Calculated properties

Formula  Symmetry  Theory  Atomic volume [Å^3/atom]  measured
Ni2BeAlAs  P3m1, no. 156  r2SCAN meta-GGA  12  -
Na2TeO4  Pbcn, no. 60  r2SCAN meta-GGA  13  volume = 13.22 Å³/atom (diffraction)
TiCo2Al5  P2/m, no. 10  HSE12s  14  -
Pd8GaTe2  Immm  r2SCAN meta-GGA  17  -